DFT results

DFT (r2SCAN) gives a neutral tantalum-on-copper antisite in TaPt9Cu2 [P4/mmm, No. 123] (24-atom cell) a mean density of states in a window of roughly ±0.4 eV centred on E_F of 0.689 states/eV per atom. DFT (r2SCAN) gives a (100)-oriented Sr3Ag4In4 surface [Immm, No. 71] (top layer Sr3Ag4In4, then Sr3Ag4In4) a surface energy γ of 0.76 J m-2. r²SCAN with HSE06 band edges predicts that chlorine on the oxygen site in La3YO6 [R-3, No. 148] (site 18f at 0.03 0.21 0.41) has an unpaired electron count at charge +1 of 0.00 and an unpaired electron count at charge 0 of 1. r²SCAN+U gives KMgUBr6 [P-31c, No. 163] a mean K Bader volume of 23.2 Å^3, a mean Mg Bader volume of 6.1 Å^3, a mean U Bader volume of 23.1 Å^3 and a mean Br Bader volume of 43.5 Å^3. DFT (r2SCAN) gives S on O's site next to interstitial K in α-quartz SiO2 [P3221] (remark: S_O–K_i(+2) is lower with its parts further apart) a binding energy (positive means attraction) for S_O⁺ + K_i⁺ -> (S_O-K_i)²⁺ of -0.97 eV. DFT (r2SCAN) gives Ta5Nb [Cmmm, No. 65] a product of resistivity and electron mean free path along the least favourable axis of 5.42 ×10⁻¹⁶ Ω m². DFT (r2SCAN) predicts that the 2p core orbital of sulfur in BaCu2S2 [Pnma, No. 62] (reference: 2H-TaS2, in space group 194) has a binding energy relative to the valence band maximum of 161.95 eV, a core-level shift of 1.14 eV, an initial-state core-level shift of 0.69 eV and a final-state contribution to the core-level shift of 0.45 eV. DFT (r2SCAN) gives Y2Ni3RhGe4 [P-4m2, No. 115] an elastic stiffness constant C11 of 217 GPa, an elastic stiffness constant C12 of 72.5 GPa, an elastic stiffness constant C13 of 113 GPa, an elastic stiffness constant C33 of 210 GPa, an elastic stiffness constant C44 of 74.5 GPa and an elastic stiffness constant C66 of 49.6 GPa. r²SCAN+rVV10 gives Tl4Sn [R-3m, No. 166] a shear modulus of 5.3 GPa and an elastic modulus (E) of 15 GPa. DFT (PBEsol) gives Fe5Rh3 [Im-3m, No. 229] a λ_ep (minority spin) of 0.43 and an electron–phonon transport coupling constant λ_tr for minority-spin carriers of 0.45. r²SCAN+rVV10 gives I4/mmm Ba2ZrS4(101) on R-3m SnSb2Te4(0001) a work of separation of 0.28 J m-2, a minimum interfacial distance of 2.99 angstrom and an interface dipole potential of -0.38 eV. DFT (r2SCAN) predicts that MoRu3P2 [Pmn21, No. 31] has a bulk elastic modulus of 273 GPa. DFT (r2SCAN) gives Ca2GaSi [P21/m] an avg. Im ε_inter for λ from 800 to 2500 nm of 7.3. GFN1-xTB (tight binding) predicts that 3R-NbSe2 [R3m] (+0.5% biaxial strain in the (0001) plane) (remark: doubtful: it relaxed to a cell whose proportions differ from the given one's by over 8%) has a volume of 17.8 Å^3/atom. Experimentally, unstrained NbSe2 (R3m) has a volume of 21.62 Å³/atom (diffraction). BEEF-vdW predicts that InGaV2O8 [P-1] (2 + 2 superlattice) has a heat of formation of -2.04 eV per atom. DFT (r2SCAN) gives Rb3P6N11 [P4132] (remark: without LO-TO splitting) a maximum zone-center phonon frequency (no LO-TO splitting) of 1264 cm⁻¹. DFT (PBEsol) gives La3YP4 [Pm-3m, No. 221] a volume of 25.6 Å^3/atom. DFT (r2SCAN) gives V3Ni5 [Cmmm, No. 65] a shear modulus of 89.4 GPa, an elastic modulus (E) of 235 GPa, a negative ratio of transverse to axial strain of 0.31, a ρ_calc of 8.17 g cm⁻³, a modulus of hydrostatic compression of 208 GPa and a universal anisotropy factor A_U of 1.7. r²SCAN+rVV10 with HSE06 band edges gives interstitial hydrogen in Ba2TiS4 [P21/m, No. 11] (in the growth that favours it most) a defect formation energy E^f for a mid-gap Fermi level of 1.43 eV. r²SCAN+U+rVV10 gives Pb2MnInBr8 [P2/m] a volume of 32.3 Å^3/atom. DFT (r2SCAN) gives BaPt4B4 [I4/m, No. 87] a theoretical band-gap energy (incl. SOC) of 0.00 eV. DFT (r2SCAN) predicts that Nb5Co4Ge [C2/m, No. 12] (remark: the magnetic order is undecided) has a maximum atomic magnetic moment μ_max of 1.86 μ_B, a spontaneous magnetization of 0.32 T, an abs(P(E_F)) of 7 % and an energy of the lowest non-ferromagnetic order relative to the ferromagnetic state of -14 meV per magnetic atom. r²SCAN+rVV10 predicts that NaSn6Ge24MoTe32 [P1, No. 1] (remark: the magnetic order is undecided) has a net magnetic moment μ of 0.05 μ_B/atom. vdW-DF-cx predicts that dhcp La [P63/mmc, No. 194] has a G_iso of 18.5 GPa, an aggregate Young's modulus of 45.5 GPa, an orientation-averaged Poisson's ratio of 0.227, a single-crystal elastic constant C11 of 54.9 GPa, a single-crystal elastic constant C12 of 19.5 GPa and a single-crystal elastic constant C13 of 9.6 GPa. In the lab, La (P63/mmc) shows a shear modulus of 14.3 GPa (4-layer polytype, CRC handbook value), a Young's modulus of 38 GPa (dhcp) and a Poisson's ratio of 0.29 (polycrystal, 298 K). DFT (r2SCAN) predicts that Ca2MgHgAs4 [I-4m2, No. 119] has a heat of formation of -0.74 eV per atom. DFT (r2SCAN) gives SrTaSbO6 [P-31c, No. 163] an implicit (volume expansion) part of the temperature derivative of the energy gap at 300 K of -0.05 meV/K, a lattice expansion contribution to the zero-point renormalization of the band gap of -30 meV and a band gap shift at 300 K due to zero-point and thermal lattice expansion of -36 meV. DFT (r2SCAN) gives chalcopyrite MgSiP2 [I-42d] a constant-volume specific heat (Cv, 298 K) of 0.723 J g⁻¹ K⁻¹. HSE06+SOC gives holes in Ca4Al6O12Te [I-43m, No. 217] (remark: The holes are so heavy that they may hop rather than move in bands, which the calculation assumes) a peak τ-scaled power factor σS²/τ at 300 K of 4.0 ×10¹⁰ W/(m K² s), a peak τ-scaled power factor σS²/τ at 600 K of 2.6 ×10¹⁰ W/(m K² s) and a peak τ-scaled power factor σS²/τ at 900 K of 1.9 ×10¹⁰ W/(m K² s). r²SCAN+SOC gives VRhPd2 [Pmmn, No. 59] a magnetocrystalline anisotropy constant of 0.13 MJ/m³ and a magnetocrystalline energy of 0.045 meV per magnetic atom. r²SCAN+rVV10 predicts that C24H24Cu2N6O12 [P-1, No. 2] has a m*_h (∥ [1−10]) of 12 mₑ. r²SCAN+SOC gives holes in rhombohedral Al4C3 [R-3m, No. 166] a thermoelectric power at 300 K and a carrier density of 1e+18 cm⁻³ of 670 μV K⁻¹, a thermoelectric power at 300 K and a carrier density of 1e+19 cm⁻³ of 472 μV K⁻¹, a thermoelectric power at 300 K and a carrier density of 1e+20 cm⁻³ of 275 μV K⁻¹ and a thermoelectric power at 300 K and a carrier density of 1e+21 cm⁻³ of 93 μV K⁻¹. WC gives MgCoPb [P4/nmm, No. 129] a mean density of states in a window of roughly ±0.2 eV centred on E_F of 0.763 states/eV per atom.